formula, space group, observed, theory, remark, result
triclinic Cr2BiSrO6, "P1, no. 1", -, HSE06, -, size of the largest magnetic moment inside any chromium atomic sphere 2.38 μB
cubic MnCdTl2F6, "Fm-3m, no. 225", -, HSE06, -, size of the largest magnetic moment inside any manganese atomic sphere 4.25 μB
RbVBr3, P-3c1, "RbVBr3 (P63cm): ordered moment = 1.53 μB (for V, neutron diffraction)", HSE06, -, size of the largest magnetic moment inside any vanadium atomic sphere 2.54 μB
cubic PdAgRb2F6, "Fm-3m, no. 225", -, HSE06, -, size of the largest magnetic moment inside any palladium atomic sphere 0.95 μB; size of the largest magnetic moment inside any silver atomic sphere 0.19 μB
triclinic MgFe4P4O16, "P1, no. 1", -, HSE06, -, size of the largest magnetic moment inside any iron atomic sphere 3.89 μB; size of the largest magnetic moment inside any oxygen atomic sphere 0.13 μB
TaNbVO6, P-31c, -, HSE06, -, size of the largest magnetic moment inside any vanadium atomic sphere 2.05 μB
tetragonal RuCaO4, "I41/amd, no. 141", -, HSE06, -, size of the largest magnetic moment inside any ruthenium atomic sphere 0.82 μB; size of the largest magnetic moment inside any oxygen atomic sphere 0.17 μB
Li3Sc3RhO8, R-3m, -, HSE06, -, size of the largest magnetic moment inside any rhodium atomic sphere 0.62 μB
monoclinic CsUP2O8, "C2/m, no. 12", -, HSE06, -, size of the largest magnetic moment inside any uranium atomic sphere 0.88 μB
GaCrWO6, P42nm, -, HSE06, -, size of the largest magnetic moment inside any chromium atomic sphere 2.44 μB
rhombohedral RaNi2As2O8, "R-3, no. 148", -, HSE06, -, size of the largest magnetic moment inside any nickel atomic sphere 1.73 μB
tetragonal TiCrGaO6, "P42nm, no. 102", -, HSE06, -, size of the largest magnetic moment inside any chromium atomic sphere 1.04 μB
tetragonal NiAgK2Br6, "I4/m, no. 87", -, HSE06, -, size of the largest magnetic moment inside any nickel atomic sphere 1.56 μB; size of the largest magnetic moment inside any silver atomic sphere 0.24 μB
monoclinic AlAg2NaF8, "C2/m, no. 12", -, HSE06, -, size of the largest magnetic moment inside any silver atomic sphere 0.61 μB; size of the largest magnetic moment inside any fluorine atomic sphere 0.14 μB
Pb5Cu(SeO3)4Cl4, C2/c, -, HSE06, -, size of the largest magnetic moment inside any copper atomic sphere 0.77 μB
orthorhombic Pt2PdNiO6, "Cmmm, no. 65", -, HSE06, -, size of the largest magnetic moment inside any nickel atomic sphere 1.75 μB
Na4CuO3, Cc, -, HSE06, -, size of the largest magnetic moment inside any copper atomic sphere 0.65 μB; size of the largest magnetic moment inside any oxygen atomic sphere 0.11 μB
monoclinic Pd2Co2TiHf2As4, "Pm, no. 6", -, HSE06, -, size of the largest magnetic moment inside any cobalt atomic sphere 1.37 μB; size of the largest magnetic moment inside any titanium atomic sphere 0.41 μB; size of the largest magnetic moment inside any hafnium atomic sphere 0.12 μB
rhombohedral Ni2Ra2RbF9, "R3m, no. 160", -, HSE06, -, size of the largest magnetic moment inside any nickel atomic sphere 1.74 μB
monoclinic IrHg2F8, "C2/m, no. 12", -, HSE06, -, size of the largest magnetic moment inside any iridium atomic sphere 0.53 μB
cubic FeNa6Br2Cl6, "Fm-3m, no. 225", -, HSE06, -, size of the largest magnetic moment inside any iron atomic sphere 3.65 μB
monoclinic CrScBi2O6, "P21/c, no. 14", -, HSE06, -, size of the largest magnetic moment inside any chromium atomic sphere 2.47 μB
orthorhombic FeCsF3, "Cmmm, no. 65", -, HSE06, -, size of the largest magnetic moment inside any iron atomic sphere 3.53 μB
tetragonal MnTbO4, "I41/amd, no. 141", -, HSE06, 4f moments left out, size of the largest magnetic moment inside any manganese atomic sphere 1.55 μB